In experiments on Mn2TiO4 (P4322), the volume is 11.64 Å³/atom (diffraction). r2SCAN+U predicts that tetragonal spinel Mn$_2$TiO$_4$ has a volume of 11.7 Å³/atom. HSE06 with spin-orbit coupling where it matters, over all directions gives GaAlGeSiAs2 (P3m1) a mean electron mass of 0.39 m_e. r2SCAN+rVV10 with HSE06 band edges gives P63/mmc Mo2GaC(0001) on Pn-3m Cu2O(111) (remark: this method failed a lab check: a barrier's change between two metals on one substrate) an electron barrier of 0.72 eV and a hole barrier of 1.23 eV. r2SCAN+rVV10 predicts that MnSAt (#59) has a nearest neighbours (Mn–S) of 2.43 Å and a nearest neighbours (Mn–At) of 2.88 Å. hybrid DFT (HSE06) gives a substitutional silicon impurity at the tin site in cassiterite (SnO$_2$) (remark: shallow levels aren't counted) a highest stable charge of 1 e and a lowest stable charge of 0 e. r2SCAN+rVV10 predicts that AgAu$_2$SiTe$_4$ (#121) has a colour CIELAB (L*) of 60, a colour CIELAB (a*) of 1, a colour CIELAB (b*) of -5 and a colour CIELAB (C*) of 5. DFT (r2SCAN) gives RbFeZn$_3$F$_9$ (#188) a net moment of 0.29 μB/atom. DFT (r2SCAN) gives SrPdAuIn$_2$ (#129) an interband ε2 (0.5 eV) of 55, an interband ε2 (0.75 eV) of 61, an interband ε2 (1 eV) of 44, an interband ε2 (1.25 eV) of 25, an interband ε2 (1.5 eV) of 21 and an interband ε2 (2 eV) of 13. v2-sregTM predicts that the Mg$_3$Y$_3$PdCu$_2$ (10$\bar{1}$0) surface (#189) (slab thickness = 6.4 Å) has a density of states within about 0.2 eV of the Fermi level of 0.865 states/eV per atom. r2SCAN+U gives the MnSnF$_4$ (1$\bar{1}$0) surface (#2) (half a plane of Sn$_2$F$_2$ termination above F, from the bulk band edges) a surface ionization energy of 6.09 eV. DFT (r2SCAN) predicts that RbRa$_2$BiO$_5$ (#71) has a volume of 20.1 Å³/atom. DFT (PBEsol) predicts that V$_2$RhC (#194) has a lowest optical phonon at the zone centre (negative if imaginary) of 76.61 cm⁻¹, a resistivity from phonons at 300 K (in the basal plane) of 19.19 μΩ cm, a resistivity from phonons at 300 K (along c) of 29.01 μΩ cm, an electron-phonon coupling constant λ of 0.452 and an electrons' mean free path at 300 K of 4.523 nm. DFT (r2SCAN) gives Sc$_3$Ir$_2$In (#123) an interband ε2 (0.5 eV) of 30, an interband ε2 (0.75 eV) of 26, an interband ε2 (1 eV) of 34, an interband ε2 (1.25 eV) of 48, an interband ε2 (1.5 eV) of 28 and an interband ε2 (2 eV) of 16. DFT (r2SCAN) predicts that Ag2Au5Al (Pbam) has an energy of formation of -0.15 eV/atom. r2SCAN+SOC gives Tl2BeBr4 (P21/m) a r2SCAN gap with the coupling of 3.37 eV. DFT (r2SCAN) predicts that PdCuZn$_6$ (#12) has a field gradient Vzz (Pd) of -2.47 ×10²¹ V/m², a field gradient's asymmetry (Pd) of 0.46, a quadrupole coupling size (Pd) of 39.4 MHz, a highest NQR line (Pd) of 11.4 MHz, a field gradient Vzz (Cu) of 1.48 ×10²¹ V/m² and a field gradient's asymmetry (Cu) of 0.73. DFT (PBEsol) predicts that Rb$_2$MgF$_2$I$_2$ (#139) has a density of 4.451 g/cm³, a mean distance to the nearest neighbour of 2.642 Å, a lattice constant a of 4.573 Å, a lattice constant c of 17.38 Å and a mean distance from the Mg site to its 4 nearest neighbours of 2.287 Å. r2SCAN+rVV10 with HSE06 band edges gives a substitutional molybdenum impurity at the arsenic site in CuAsO$_4$ (#12) a zero phonon line (hole capture at charge 0) of 1.31 eV, a relaxation energy (hole capture at charge 0) of 0.18 eV, a mean phonon energy (hole capture at charge 0) of 61 meV, an emission peak if radiative (hole capture at charge 0) of 1.13 eV and an emission width at 300 K (hole capture at charge 0) of 0.27 eV. hybrid DFT (HSE06) predicts that MgHgCd$_2$Se$_4$ (#121) has a computed band gap of 1.61 eV. DFT (r2SCAN) gives MgWSe4 (P2/c) a volume of 23.7 Å³/atom. r2SCAN+D3(BJ) predicts that Hf$_4$Se$_7$Te (#156) (under biaxial strain of -1.5% in the (0001) plane) has a volume of 25.3 Å³/atom. r2SCAN+rVV10 predicts that a Cu (100)/Mo$_2$C (111) stack has a work of separation of 3.66 J/m², a shortest distance across of 2.06 Å and a contact potential of 0.529 eV. DFT (r2SCAN) gives Sc$_3$Zr$_3$FeSb$_2$ (#189) a states at the Fermi level per eV per atom of its element (Sc 3d) of 0.70, a states at the Fermi level per eV per atom of its element (Zr 4d) of 0.90, a states at the Fermi level per eV per atom of its element (Fe 3d) of 0.36, a states at the Fermi level per eV per atom of its element (Sb 5s) of 0.003 and a states at the Fermi level per eV per atom of its element (Sb 5p) of 0.10. When NbC (Fm-3m) is measured, the bulk modulus is 296 GPa. PBE+D3 predicts that rock-salt NbC (Fm-3m) has a bulk modulus of 318 GPa.